DFT results

TlAlO2 (Fd-3m) | r2SCAN meta-GGA | density: 6.84 g/cm³ | ΔE vs. competing phases: 57 meV/atom | cohesive energy of the solid: 5.11 eV atom⁻¹
bismuth zinc titanate (P4mm) | HSE06 hybrid DFT | calculated band gap E<sub>g</sub>: 2.59 eV
Li<sub>5</sub>TaO<sub>5</sub> (C2/m) | r2SCAN meta-GGA | density: 4.61 g/cm³ | ΔE vs. competing phases: 4 meV/atom | cohesive energy of the solid: 5.26 eV atom⁻¹
LuSnSbO<sub>6</sub> (P312), temperature: 300, carriers: electrons, doping: 19 | AMSET in r2SCAN with spin-orbit coupling | electron mobility at 300 K (AMSET): 86 cm²/(V s) | AMSET-predicted Seebeck coefficient α at 300 K for 10¹⁹ cm⁻³ electron doping: -142 μV/K | peak n-type thermoelectric power factor S²σ at 300 K from AMSET: 3.2 μW/(cm K²)
bcc tantalum | optB88-vdW | volume: 18.2 Å³ per atom; vs experiment: volume = 18.06 Å³/atom (diffraction)
CuMnF<sub>6</sub> (P-1) | r2SCAN+U | formation energy per atom: -2.27 eV atom⁻¹
KMgH<sub>2</sub>F (P4/mmm) | r2SCAN+rVV10 | formation energy per atom: -1.44 eV atom⁻¹
Li3NiH3 (P4/mmm) | r2SCAN meta-GGA | volume: 8.3 Å³ per atom
Pt<sub>5</sub>AgP (P4/mmm) | r2SCAN+rVV10 | volume: 15.4 Å³ per atom
K<sub>2</sub>PtH<sub>2</sub> (I4/mmm) | HSE06 hybrid DFT | calculated minimum direct band gap: 2.04 eV
strontium trisulfide (Pmmn) | r2SCAN meta-GGA | volume: 25.6 Å³ per atom
KTO (Pm-3m) | r2SCAN with spin-orbit coupling | r2SCAN valence-band split-off energy: 0.018 eV | valence-band-edge spin splitting calculated with r²SCAN: 0.000 meV | α<sub>R</sub> (VBM, r2SCAN): 0.00 eV Å | conduction-band split-off energy (r2SCAN): 0.435 eV | conduction-band-edge spin splitting calculated with r²SCAN: 0.000 meV
BaSi(BO<sub>3</sub>)<sub>2</sub> (R-3) | HSE06 hybrid DFT | calculated minimum direct band gap: 6.71 eV
thallium hexafluorophosphate (R-3m) | r2SCAN+rVV10 | density: 5.14 g/cm³ | ΔE vs. competing phases: 5 meV/atom | cohesive energy of the solid: 4.13 eV atom⁻¹; vs experiment: TlPF6 (phase not stated): density = 4.6 g/cm³ (298 K)
tristrontium uranate (R3) | r2SCAN meta-GGA | density: 5.96 g/cm³ | ΔE vs. competing phases: 31 meV/atom | cohesive energy of the solid: 6.11 eV atom⁻¹
Sr<sub>3</sub>PbF<sub>8</sub> (Pm-3m) | GGA-PBEsol | hole effective mass m<sub>h</sub>* harmonically averaged over directions: 2.526 m₀ | G<sub>H</sub>: 31.49 GPa | Young's modulus (Voigt–Reuss–Hill average): 82.80 GPa | largest normal-mode wavenumber at the simulation cell's Brillouin-zone center: 350.4 cm⁻¹ | ΔE<sub>mix</sub> vs. Fm-3m PbF<sub>2</sub> and Fm-3m SrF<sub>2</sub>: -2.099 meV/atom | Hill-averaged Poisson ratio: 0.315
cubic titanium carbide, at 6 GPa | GGA-PBEsol | N(E) within ~0.2 eV of E<sub>F</sub>: 0.147 states/eV per atom | G<sub>H</sub>: 199.2 GPa | Young's modulus (Voigt–Reuss–Hill average): 487.0 GPa | c<sub>11</sub>: 611.5 GPa | c<sub>12</sub>: 132.9 GPa | c<sub>44</sub>: 176.2 GPa; vs experiment: TiC (Fm-3m) at ambient pressure: Young's modulus = 450 GPa (fibre), C44 = 178 GPa (single crystal, 298 K); TiC (NaCl structure, Fm-3m) at ambient pressure: C12 = 113 GPa; TiC (cubic, Fm-3m) at ambient pressure: shear modulus = 182 GPa (polycrystal, 293 K), C11 = 500 GPa (single crystal, 298 K)
antiperovskite CdCNi<sub>3</sub> (Pm-3m) | GGA-PBEsol | volume: 11.1 Å³ per atom
molybdenum diselenide, isolated sheet, 2L, θ = 180°, Se atop Se | PBE+D3(BJ) | calculated direct gap E<sub>g</sub>,dir: 1.564 eV
LiGe (P4/mmm) | GGA-PBEsol | magnetization M: 0.00 μB/atom
Ge<sub>2</sub>SiN<sub>4</sub> (Pm) | mBJ | calculated direct gap E<sub>g</sub>,dir: 4.297 eV
indium oxychloride (Pmmn) | rev-vdW-DF2 | magnetization M: 0.00 μB/atom
calcium chloride iodide (P2<sub>1</sub>/c) | HSE06 hybrid DFT | calculated minimum direct band gap: 5.48 eV
AlBC (Cmcm) | GGA-PBE | formation energy per atom: 0.18 eV atom⁻¹
MgCo6Si6 (P6/mmm) | GGA-PBE | calculated band gap E<sub>g</sub>: 0.00 eV
CrPSe<sub>3</sub> (R-3) | r2SCAN+rVV10 | largest local moment: 2.92 Bohr magnetons | μ<sub>0M</sub>: 0.31 T | modulus of the electron spin polarization P(E<sub>F</sub>): 38 % | energy change from FM to the most stable non-FM ordering: 5 meV per magnetic atom; vs experiment: CrPSe3 (C2/m): ordered moment = 3.2 μB (for Cr, 25 K, neutron powder diffraction)
Be<sub>2</sub>AlF<sub>7</sub> (P6<sub>3</sub>/m) | r2SCAN+rVV10 | calculated band gap E<sub>g</sub>: 9.00 eV
Cs3LiAg2Te3 (P3m1) | r2SCAN meta-GGA | formation energy per atom: -0.93 eV atom⁻¹
sodium auride (Fd-3m) | GGA-PBEsol | electronic mean free path ℓ at 300 K: 10.01 nm
LiF (Fm-3m) | GGA-PBEsol (remark: without LO-TO splitting) | highest phonon wavenumber at q = 0 (without LO–TO splitting): 315 cm⁻¹; vs experiment: highest zone-centre phonon = 305.2 cm⁻¹
RuO(SO4) (C2/c) | r2SCAN meta-GGA | largest local moment: 0.61 Bohr magnetons | μ<sub>0M</sub>: 0.00 T | energy change from FM to the most stable non-FM ordering: -78 meV per magnetic atom
iron(II) sulfide (I-4m2) | r2SCAN+rVV10 | magnetization M: 0.00 μB/atom